{"formula": "BaPdSnSi2", "sg": "I4mm", "case": "+3% shear strain between [001] and [110]", "xc": "WC", "DOS within ~0.2 eV of E_F [states/eV per atom]": 0.366}
{"formula": "tetragonal Cd2Hg2S2TeSe", "sg": "P4/mmm", "xc": "DFT-PBEsol", "DOS within ~0.2 eV of E_F [states/eV per atom]": 0.350}
{"formula": "tetragonal Mo3Ge2Si4", "sg": "I4/mmm", "xc": "DFT-PBEsol", "DOS within ~0.2 eV of E_F [states/eV per atom]": 0.118}
{"formula": "cubic W6AlGe (tungsten aluminum germanide)", "sg": "Pm-3", "xc": "DFT (LDA)", "DOS within ~0.2 eV of E_F [states/eV per atom]": 0.449}
{"formula": "TaSn2", "sg": "P6422", "case": "(0001) surface, 12.3 Å film", "xc": "hybrid DFT (HSE06)", "DOS within ~0.2 eV of E_F [states/eV per atom]": 0.661}
{"formula": "Ti2CoGa", "sg": "F-43m", "xc": "TASK", "remark": "doubtful", "DOS within ~0.2 eV of E_F [states/eV per atom]": 0.577, "avg. Fermi velocity v_F [10⁵ m/s]": 2.127, "spin polarization near E_F [%]": 91.52, "maximum local spin moment [Bohr magnetons]": 1.473}
{"formula": "Sc3RuGaAl2Ge2", "sg": "Amm2", "xc": "DFT (r2SCAN)", "DOS within ~0.2 eV of E_F [states/eV per atom]": 0.227}
{"formula": "hexagonal HfAgGa intermetallic", "sg": "P-6m2", "case": "in the unit cell of HfPdGa", "xc": "hybrid DFT (HSE06)", "DOS within ~0.2 eV of E_F [states/eV per atom]": 0.380, "avg. Fermi velocity v_F [10⁵ m/s]": 6.352}
{"formula": "rhombohedral PtNi intermetallic", "sg": "R-3m", "xc": "LDA+SOC", "DOS within ~0.2 eV of E_F [states/eV per atom]": 1.643, "maximum local spin moment [Bohr magnetons]": 0.683, "largest single-atom μ_orb (magnitude) [Bohr magnetons]": 0.047, "experiment": "Ni0.5Pt0.5 (alloy, Fm-3m): ordered moment = 0.28 μB (for Ni, magnetic diffuse neutron scattering)"}
{"formula": "tetragonal Ru2LaSi2N", "sg": "I4/mmm", "case": "+3% axial strain in the [110] direction", "xc": "optB88-vdW", "DOS within ~0.2 eV of E_F [states/eV per atom]": 0.230, "energy difference ΔE with respect to the unstrained lattice [meV/atom]": 7.559, "uniaxial stress (+ tensile, − compressive) [GPa]": 5.084}
{"formula": "Ti2CGe MAX phase", "case": "+0.5% isotropic strain within the (10-10) plane", "xc": "hybrid DFT (HSE06)", "DOS within ~0.2 eV of E_F [states/eV per atom]": 0.290, "energy difference ΔE with respect to the unstrained lattice [meV/atom]": 0.800, "average in-plane stress (tensile positive) [GPa]": 1.950}
{"formula": "tetragonal Co3Ni intermetallic", "sg": "P4/mmm", "xc": "DFT-PBEsol", "DOS within ~0.2 eV of E_F [states/eV per atom]": 1.090, "avg. Fermi velocity v_F [10⁵ m/s]": 3.009, "spin polarization near E_F [%]": -72.28, "maximum local spin moment [Bohr magnetons]": 1.650, "MAE (positive for easy axis) [meV/atom]": -0.024, "magneto-crystalline anisotropy energy (MAE) per volume (positive values favour an easy axis) [MJ/m³]": -0.369}
{"formula": "orthorhombic Ti3Al intermetallic", "sg": "Pmmn", "xc": "mBEEF", "DOS within ~0.2 eV of E_F [states/eV per atom]": 0.826}
{"formula": "tetragonal AlLa3Y2 intermetallic", "sg": "P4/mmm", "xc": "vdW-DF-cx", "DOS within ~0.2 eV of E_F [states/eV per atom]": 1.317}
{"formula": "delta-Ni3Nb", "xc": "MS-PBEl", "DOS within ~0.2 eV of E_F [states/eV per atom]": 0.639}
{"formula": "tetragonal ZrVGa intermetallic", "sg": "P4/nmm", "case": "in the unit cell of ZrVSi", "xc": "optB86b-vdW", "DOS within ~0.2 eV of E_F [states/eV per atom]": 0.948}
{"formula": "tetragonal TaNb2Al intermetallic", "sg": "P4/mmm", "case": "(110) surface, 4.8 Å thin film", "xc": "rev-vdW-DF2", "DOS within ~0.2 eV of E_F [states/eV per atom]": 1.285}
{"formula": "hexagonal Co3Pd intermetallic", "sg": "P6_3/mmc", "case": "ISPIN = 1", "xc": "DFT-PBEsol", "DOS within ~0.2 eV of E_F [states/eV per atom]": 3.080}
{"formula": "Ti3TaIn2C2", "sg": "P3m1", "xc": "r2SCAN+D3(BJ)-ATM+SOC", "DOS within ~0.2 eV of E_F [states/eV per atom]": 0.338}
{"formula": "tetragonal CoNi6Sb (cobalt nickel antimonide)", "sg": "P4/mmm", "case": "-0.5% isotropic strain within the (110) plane", "xc": "GAM", "DOS within ~0.2 eV of E_F [states/eV per atom]": 1.279, "spin polarization near E_F [%]": -75.06, "maximum local spin moment [Bohr magnetons]": 2.051}
{"formula": "cubic TeSe", "sg": "F-43m", "xc": "AM05", "DOS within ~0.2 eV of E_F [states/eV per atom]": 0.964, "avg. Fermi velocity v_F [10⁵ m/s]": 4.670, "structural energy difference relative to the P1 form [meV/atom]": 471.0}
{"formula": "rhombohedral SrCu3 intermetallic", "sg": "R-3m", "case": "(11-20) surface, 4.2 Å thin film", "xc": "rev-vdW-DF2", "DOS within ~0.2 eV of E_F [states/eV per atom]": 0.408}
{"formula": "tetragonal Cr4Al intermetallic", "sg": "I4/m", "case": "(110) surface, 9.0 Å thin film", "xc": "hybrid DFT (HSE06)", "DOS within ~0.2 eV of E_F [states/eV per atom]": 0.288}
{"formula": "orthorhombic Co3Ga2B2 (cobalt gallium boride)", "sg": "Cmmm", "case": "in the unit cell of Co3Al2B2", "xc": "DFT-PBEsol", "DOS within ~0.2 eV of E_F [states/eV per atom]": 0.640}
{"formula": "trigonal Nb3ZrCN3", "sg": "P3m1", "xc": "hybrid DFT (HSE06)", "DOS within ~0.2 eV of E_F [states/eV per atom]": 0.357}
{"formula": "tetragonal Ta4Nb3 intermetallic", "sg": "I4/mmm", "xc": "DFT (LDA)", "DOS within ~0.2 eV of E_F [states/eV per atom]": 1.493}
{"formula": "Sc3FeO", "sg": "Pm-3m", "case": "-1% biaxial strain in the (111) plane", "xc": "AM05", "DOS within ~0.2 eV of E_F [states/eV per atom]": 1.194, "spin polarization near E_F [%]": 16.29, "maximum local spin moment [Bohr magnetons]": 2.281}
{"formula": "YHfPdCu", "sg": "F-43m", "xc": "DFT (r2SCAN)", "DOS within ~0.2 eV of E_F [states/eV per atom]": 0.685, "avg. Fermi velocity v_F [10⁵ m/s]": 3.905, "polarization-averaged intraband plasma energy [eV]": 4.356, "orientation-averaged ρλ product [10⁻¹⁶ Ω m²]": 12.71}
{"formula": "LaSn", "sg": "Cmcm", "case": "+4.5% shear strain between [100] and [010]", "xc": "SCAN+rVV10", "DOS within ~0.2 eV of E_F [states/eV per atom]": 0.750, "avg. Fermi velocity v_F [10⁵ m/s]": 3.577}
{"formula": "HfFe4Zr", "sg": "F-43m", "xc": "hybrid DFT (HSE06)", "DOS within ~0.2 eV of E_F [states/eV per atom]": 0.378, "spin polarization near E_F [%]": 21.62, "maximum local spin moment [Bohr magnetons]": 2.761}
{"formula": "tetragonal LaFe2Ge2 (lanthanum iron germanide)", "sg": "I4/mmm", "case": "-0.8% axial strain in the [100] direction", "xc": "r2SCAN+SOC", "DOS within ~0.2 eV of E_F [states/eV per atom]": 0.714}
{"formula": "orthorhombic TiMoAgAl intermetallic", "sg": "Pmmm", "xc": "DFT (r2SCAN)", "DOS within ~0.2 eV of E_F [states/eV per atom]": 0.498, "avg. Fermi velocity v_F [10⁵ m/s]": 3.362, "polarization-averaged intraband plasma energy [eV]": 3.628, "orientation-averaged ρλ product [10⁻¹⁶ Ω m²]": 17.99}